Computed values

compound, symmetry, system, experiment, method, remark, result
Ca5Hg3, "I4/mcm, tetragonal", -, -, r²SCAN, -, wavelength of the reflectance dip 740 nm; reflectivity at the bottom of the spectral dip 69 %
CrNiSb2, "P-3m1, trigonal", -, -, r²SCAN, -, compression modulus 90 GPa
Ag2AlO4Sc, "P2/m, monoclinic", -, -, optB86b-vdW, -, volume 12 A^3/atom
BaO12Ru3, "R3c, rhombohedral", -, -, r²SCAN, -, ⟨V_Bader⟩(Ba) 24.0 Å3; ⟨V_Bader⟩(Ru) 12.1 Å3; ⟨V_Bader⟩(O) 18.8 Å3
BaTiO3, Amm2, "neutral O vacancy, site 4e at 0.5 0.24 0.27, O-rich", -, r²SCAN, -, ΔE_f 5.7 eV
YAgGe, P-62m, -, -, r²SCAN, -, ⟨V_Bader⟩(Y) 16.0 Å3; ⟨V_Bader⟩(Ag) 21.4 Å3; ⟨V_Bader⟩(Ge) 24.6 Å3
CrGaO6V2, "R3, rhombohedral", -, -, r2SCAN+U, -, ∂E_g/∂p -7.8 meV/GPa; calculated V(dE_g/dV) 1.77 eV; calculated logarithmic volume derivative of the minimum direct bandgap 1.75 eV; logarithmic volume derivative of the magnetic moment 0.25; bulk modulus 228 GPa
AgGa2Sn, C2/c, -, -, r²SCAN, -, "perceptual lightness L* 92; CIELAB a* (+ red, − green) 0.00; CIELAB b* (+ yellow, − blue) 0.00; C* (CIELAB color) 0.00"
CdI6Tl4, "P4/mnc, tetragonal", -, "a = 9.229, c = 9.605 Å (293 K, diffraction)", HSE06+D3, -, a-axis lattice constant 9.001 Å; lattice parameter c 9.571 Å
F7MnNaV, "Cc, monoclinic", -, -, r2SCAN+U, the magnetic order is undecided, maximum on-site magnetic moment 4.15 μ_B; J_s 0.00 T; energy of the lowest non-ferromagnetic order relative to the ferromagnetic state -4.5 meV per magnetic atom
Ca2Ni3Zn, "P6_3/mmc, hexagonal", -, -, r²SCAN, -, shear elastic modulus 33.6 GPa; modulus of elasticity in tension 89.1 GPa; Poisson ratio 0.33; density 5.57 g/cm³; bulk modulus 85.8 GPa; universal elastic anisotropy (A_U) 0.22
In3Sn3U2, "Pmmm, orthorhombic", -, -, r²SCAN, -, In 5p electron count per atom (filled states) 1.8; occupied In 5p band centre relative to E_F -3.27 eV; Sn 5s electron count per atom (filled states) 1.3; occupied Sn 5s band centre relative to E_F -7.24 eV; Sn 5p electron count per atom (filled states) 2.4; occupied Sn 5p band centre relative to E_F -2.97 eV
Co3MgNiO8, "R-3m, rhombohedral", absolute temperature 600 K, -, r2SCAN+U, -, "single-grain lattice thermal conductivity κ_l (a axis, 100 nm grain) 8.4 W/(m K); b-axis lattice thermal conductivity of a single 100 nm grain 8.4 W/(m K); c-axis lattice thermal conductivity of a single 100 nm grain 3.0 W/(m K)"
CaPd4Ag8, I4/mmm, -, -, r²SCAN, -, real part of the dielectric function at 633 nm -6.2; imaginary part of the dielectric function at 633 nm 11
As2Ge2Te5, "P-3m1, trigonal", conduction-band electrons, -, HSE06 + spin-orbit coupling, -, thermoelectric power (TEP) at 600 K with doping of 1e+18 per cubic centimetre -144 uV/K; thermoelectric power (TEP) at 600 K with doping of 1e+19 per cubic centimetre -349 uV/K; thermoelectric power (TEP) at 600 K with doping of 1e+20 per cubic centimetre -195 uV/K; thermoelectric power (TEP) at 600 K with doping of 1e+21 per cubic centimetre -95 uV/K
BiHf6InMn, "P-6, hexagonal", -, -, r²SCAN, -, density of states within about 0.4 eV of the Fermi energy 0.869 states/eV per atom